Simulation summary

- SmCH (C2/m): r²SCAN energy above the hull (EAH) 0.0 meV atom⁻¹, D(E_F) 0.21 per eV per atom, band value of the electronic specific heat coefficient 1.47 mJ/(mol K²), volumetric mass density 6.40 g/cm³
- Co3O2F4 (P-1): r²SCAN+U energy above the hull (EAH) 95 meV atom⁻¹, D(E_F) 0.04 per eV per atom, band value of the electronic specific heat coefficient 0.99 mJ/(mol K²), volumetric mass density 4.85 g/cm³
- Sr3CaFe4O12 (P4/mmm): r²SCAN+U energy above the hull (EAH) 13 meV atom⁻¹, D(E_F) 0.11 per eV per atom, band value of the electronic specific heat coefficient 5.2 mJ/(mol K²), volumetric mass density 5.30 g/cm³
- ScPdSi (P-62m): r²SCAN energy above the hull (EAH) 0.0 meV atom⁻¹, cohesive energy 5.27 eV atom⁻¹, D(E_F) 0.54 per eV per atom, band value of the electronic specific heat coefficient 3.78 mJ/(mol K²), volumetric mass density 6.08 g/cm³ [measured: ScPdSi (Pnma): Sommerfeld coefficient = 4.89 mJ/(mol K²) (from 1.9 to 6 K, from the heat capacity, on a polycrystal)]
- Pd2AgSb (P4/mmm): PBEsol+DMFT (remark: doubtful: differences from other cells or methods may come from unequal k-meshes, smearings or other settings) electronic specific-heat coefficient γ 3.528 mJ/(mol K²)
- zirconium silicon telluride (ZrSiTe) (P4/nmm): r²SCAN+rVV10 lattice vibrational entropy at 50 K 7.5 J/(mol K), lattice vibrational entropy at 100 K 27.6 J/(mol K), lattice vibrational entropy at 200 K 65.1 J/(mol K), lattice vibrational entropy at 298 K 91.5 J/(mol K), lattice vibrational entropy at 600 K 141.6 J/(mol K), lattice vibrational entropy at 1000 K 179.4 J/(mol K)
- Sr4Hf3TiO11 (Pm): PBEsol+DMFT electronic specific-heat coefficient γ 6.52 mJ/(mol K²)
- CaNi4Ir (Cmmm): r²SCAN energy above the hull (EAH) 76 meV atom⁻¹, cohesive energy 4.77 eV atom⁻¹, D(E_F) 0.97 per eV per atom, band value of the electronic specific heat coefficient 13.68 mJ/(mol K²), volumetric mass density 9.14 g/cm³, E_form (SOC) -0.135 eV atom⁻¹
- ZrAgAu2 (Pmmn): r²SCAN energy above the hull (EAH) 37 meV atom⁻¹, cohesive energy 4.29 eV atom⁻¹, D(E_F) 0.51 per eV per atom, band value of the electronic specific heat coefficient 4.80 mJ/(mol K²), volumetric mass density 13.46 g/cm³, E_form (SOC) -0.464 eV atom⁻¹
- Sc2Au (Pnma): r²SCAN energy above the hull (EAH) 0.0 meV atom⁻¹, cohesive energy 4.54 eV atom⁻¹, D(E_F) 0.57 per eV per atom, band value of the electronic specific heat coefficient 4.02 mJ/(mol K²), volumetric mass density 7.47 g/cm³, E_form (SOC) -0.758 eV atom⁻¹
- Ca2NbO3 (C2/m): PBEsol+DMFT electronic specific-heat coefficient γ 4.398 mJ/(mol K²)
- NiSCl (Pmmn): r²SCAN+rVV10 energy above the hull (EAH) 154 meV atom⁻¹, cohesive energy 3.74 eV atom⁻¹, D(E_F) 0.33 per eV per atom, band value of the electronic specific heat coefficient 2.37 mJ/(mol K²), volumetric mass density 3.90 g/cm³
- ScZr2Al (P4/mmm): GGA-PBEsol min. optical phonon freq. at Γ (imag. as negative) 113.9 1/cm, linear CTE α_avg (300 K) 8.793 ppm/°C, overall Grueneisen parameter (T = 300 K) 1.212, molar heat capacity at constant pressure and 300 K 97.84 J/(mol K), absolute entropy at 298.15 K 133.68 J/(mol K)
- Cu3SbS2 (C2/m): r²SCAN energy above the hull (EAH) 98 meV atom⁻¹, cohesive energy 3.50 eV atom⁻¹, D(E_F) 0.51 per eV per atom, band value of the electronic specific heat coefficient 7.20 mJ/(mol K²), volumetric mass density 5.59 g/cm³, E_form (SOC) -0.142 eV atom⁻¹
- L12 Ni3In: PBEsol+DMFT electronic specific-heat coefficient γ 25.476 mJ/(mol K²) [measured: Ni3In (P63/mmc): Sommerfeld coefficient = 51.6 mJ/(mol K²) (with the phonons' share taken from Ni₃Sn, at a low temperature, from the heat capacity, on a sintered polycrystal)]
- Y2CuSn4 (Amm2): r²SCAN energy above the hull (EAH) 50 meV atom⁻¹, cohesive energy 4.11 eV atom⁻¹, D(E_F) 0.29 per eV per atom, band value of the electronic specific heat coefficient 4.69 mJ/(mol K²), volumetric mass density 6.96 g/cm³, E_form (SOC) -0.517 eV atom⁻¹
- amorphous In2O3–Ga2O3–SnO2 (47.9 mol% In2O3, 20.2 mol% Ga2O3, 31.9 mol% SnO2): r²SCAN+rVV10 (remark: a learned potential made the glass) S_vib at T = 300 K 2.54 k_B per atom, zero-point energy 64.4 meV atom⁻¹
- NbZnAl (Amm2): r²SCAN energy above the hull (EAH) 8 meV atom⁻¹, cohesive energy 4.23 eV atom⁻¹, D(E_F) 0.22 per eV per atom, band value of the electronic specific heat coefficient 1.56 mJ/(mol K²), volumetric mass density 6.76 g/cm³
- SrCaZn2Si2 (P-3m1): r²SCAN energy above the hull (EAH) 0.0 meV atom⁻¹, cohesive energy 3.22 eV atom⁻¹, D(E_F) 0.16 per eV per atom, band value of the electronic specific heat coefficient 2.28 mJ/(mol K²), volumetric mass density 3.89 g/cm³
- SnP2N4 (Cmm2): r²SCAN lattice vibrational entropy at 50 K 6.3 J/(mol K), lattice vibrational entropy at 100 K 24.5 J/(mol K), lattice vibrational entropy at 200 K 62.3 J/(mol K), lattice vibrational entropy at 298 K 98.0 J/(mol K), lattice vibrational entropy at 600 K 186.2 J/(mol K), lattice vibrational entropy at 1000 K 266.0 J/(mol K)
- Co21Ga2B6 (Fm-3m), at 4 GPa: PBEsol+DMFT electronic specific-heat coefficient γ 209.52 mJ/(mol K²)
- La2Rh4SnP3 (P-4m2): r²SCAN energy above the hull (EAH) 113 meV atom⁻¹, cohesive energy 5.35 eV atom⁻¹, D(E_F) 0.69 per eV per atom, band value of the electronic specific heat coefficient 16.3 mJ/(mol K²), volumetric mass density 8.31 g/cm³, E_form (SOC) -1.048 eV atom⁻¹
- BiRhSbO6 (P-31c): r²SCAN energy above the hull (EAH) 70 meV atom⁻¹, cohesive energy 4.29 eV atom⁻¹, D(E_F) 0.50 per eV per atom, band value of the electronic specific heat coefficient 10.62 mJ/(mol K²), volumetric mass density 7.49 g/cm³, E_form (SOC) -1.198 eV atom⁻¹
- GdAl2Si2 (P-3m1): r²SCAN energy above the hull (EAH) 0.0 meV atom⁻¹, cohesive energy 4.52 eV atom⁻¹, D(E_F) 0.35 per eV per atom, band value of the electronic specific heat coefficient 4.05 mJ/(mol K²), volumetric mass density 4.38 g/cm³